DFT results

Task: estimate the DFT (r2SCAN) result for TiV5Ru6 [Immm].
Answer: Curie point T_c 350 K, mean-field ordering temperature 413 K, Weiss temperature 407 K and bandwidth of spin-wave excitations 535 meV

Task: estimate the DFT (r2SCAN) result for CdCoIO6 [P312].
Answer: electron DOS mass m_de 0.47 m0, effective conduction band density of states (300 K) 8.1e+18 cm⁻³, energy offset of the second conduction band from the first 1.03 eV, hole effective mass m_h* 12 m0, density of states effective mass of holes 22 m0 and N_v at 300 K 2.5e+21 cm⁻³

Q: What does r2SCAN+rVV10 give for R-3 Pd20Te7(01-12) on Imma MgB7(010) (remark: this method failed a lab check: work of separation)?
A: The interfacial work of separation is 2.77 J m-2.

Task: estimate the DFT (r2SCAN) result for AuAg₆Pt [P4/mmm].
Answer: formation enthalpy -0.05 eV atom⁻¹

Task: estimate the r2SCAN+rVV10 result for Fd-3m NdPt2(111) on Pm-3m RuAl(111).
Answer: interfacial work of separation 3.94 J m-2, smallest cross-interface atomic separation 2.41 Å and contact potential difference Φ(NdPt₂) − Φ(RuAl) -0.96 eV

Task: estimate the DFT (r2SCAN) result for HfRh4Ga3 [P4/mmm].
Answer: incompressibility 208 GPa

Task: estimate the DFT (r2SCAN) result for AlScLa₂S₆ [P2₁/c] (remark: without LO-TO splitting).
Answer: highest optical phonon frequency at Γ 359 cm⁻¹

Q: What does HSE06 with spin–orbit coupling give for holes in CdAg₂SiSe₃S [Cm]?
A: The max. power factor/τ (T = 300 K) is 9.7 ×10¹⁰ W/(m K² s), the max. power factor/τ (T = 600 K) is 28 ×10¹⁰ W/(m K² s) and the max. power factor/τ (T = 900 K) is 43 ×10¹⁰ W/(m K² s).

Q: What does DFT (r2SCAN) give for NbZrN₂ [P6̄] (fixed ZrWN₂ cell)?
A: The electronic density of states near the Fermi level (within about 0.4 eV) is 0.399 states/eV per atom.

Task: estimate the r2SCAN+U result for CrGeWO₆ [P4₂nm].
Answer: incompressibility 254 GPa

Q: What does HSEsol give for AgBa₂Sb [Fm3̄m]?
A: The calculated energy gap is 0.46 eV.

Q: What does HSE06+BSE give for Mg₂GeO₄ [P3̄m1] (fixed Mg₂SiO₄ cell)?
A: The E_b^exc of the direct-exciton ground state is 0.981 eV and the index of refraction at 589 nm (excitons included) is 1.788.
Experimentally, unstrained Mg2GeO4 (Fd-3m) has a refractive index of 1.769 (powder, at 589 nm, grain immersion in white light).

Q: What does DFT (r2SCAN) give for Al₃AgLa₃ [C2/m]?
A: The ε_1 at 633 nm is -3.5 and the Im(ε) at 633 nm is 23.

Q: What does DFT (PBEsol) give for TlTbSe₂ [R3̄m]?
A: The a is 4.128 Å, the unit cell dimension c is 22.73 Å, the mass density is 7.740 g/cm3, the average nearest-neighbor distance is 2.957 Å and the shortest nearest-neighbor distance is 2.859 Å.
When it is measured, a = 4.21, c = 23.13 Å (α-NaFeO2 type). When TlTbSe2 (monoclinic) is measured, the density is 7.22 g/cm³ (X-ray).

Q: What does r2SCAN+U give for PuTlTeO₆ [Ima2]?
A: The mean Bader effective charge Q_B of Tl is 0.85 e, the mean Bader effective charge Q_B of Pu is 2.71 e, the mean Bader effective charge Q_B of Te is 3.48 e and the mean Bader effective charge Q_B of O is -1.17 e.

Task: estimate the DFT (r2SCAN) result for Sc4Cu2GaAl [R-3m].
Answer: occupation n_4p per Ga atom 2.9, centroid of the occupied Ga 4p PDOS (E_F = 0) -2.06 eV, occupation n_3p per Al atom 2.9 and centroid of the occupied Al 3p PDOS (E_F = 0) -2.21 eV